N12 gives a Zr dopant on a Nb site (Zr_Nb) in A15 niobium-tin (#223) (substitution level 1/24) (remark: doubtful: the cells may differ in a second way, such as a distortion that only some of them made, so their differences needn't come from the stated change) a DOS within ~0.4 eV of EF of 1.181 states/eV per atom.
HSE gives monoclinic germanium phosphide (remark: it relaxed far from the starting structure) a calculated smallest direct gap of 2.11 eV. Experiment gives it a band gap of 0.9 eV.
r²SCAN predicts that a (100) slab of Zr5AlSn2 (#140) (top layer Zr, then Sn) has a γ_surf of 1.63 J m-2.
r2SCAN + spin-orbit coupling gives ScHf5Co6 (Immm) a κ (magnetic hardness) of 1.78, a theoretical maximum energy product of 19 kJ/m³ and a magnetization due to electron spin of 0.31 T.
r2SCAN+rVV10 gives rock-salt NdN(100)/spinel ZnCr2O4(100) a work of separation W_sep of 1.93 J m-2, a shortest distance across the interface of 1.84 Å and a dipole-induced potential shift at the interface of -1.70 eV.
r²SCAN gives La2Ni3PtAs4 (#115) a La 5d PDOS at EF (states/eV/La atom) of 0.30, a La 4f PDOS at EF (states/eV/La atom) of 0.079, a Ni 3d PDOS at EF (states/eV/Ni atom) of 0.51, a Pt 5d PDOS at EF (states/eV/Pt atom) of 0.37, an As 4s PDOS at EF (states/eV/As atom) of 0.024 and an As 4p PDOS at EF (states/eV/As atom) of 0.26.
r²SCAN predicts that Ru5Ga6 (#71) has a plasma frequency ωp of 4.25 eV, a Fermi-surface rms average of vF of 3.96 ×10⁵ m/s, a product of electrical resistivity ρ and carrier mean free path λ of 12.5 ×10⁻¹⁶ Ω m², a lowest plasma frequency ωp of 3.63 eV, a maximum plasma frequency of 5.18 eV and a figure of merit ρλ along the optimal transport axis of 9.36 ×10⁻¹⁶ Ω m².
r²SCAN gives Ag3Au2Sn (#70) a ρλ figure of merit along the worst transport axis of 15.4 ×10⁻¹⁶ Ω m².
r²SCAN predicts that Ba4Pd3 (#220) has a G of 11.4 GPa, a Young's modulus of elasticity of 29.9 GPa, a Poisson's ratio of 0.31, a density of 6.10 g/cm3, a bulk modulus of 26.8 GPa and an A^U of 0.60.
r²SCAN predicts that YPt2Cu (#123) has a CIE 1976 lightness of 81, a CIELAB red-green coordinate a* of 2, a b* value of -1 and a chroma C* of 3.
r²SCAN gives a (20-21) slab of Pa2PtAl3 (#194) a γ_surf of 1.60 J m-2.
r²SCAN gives SrMg2Ir (Cmcm) a density of states at the Fermi level with spin-orbit coupling of 0.50 per eV per atom.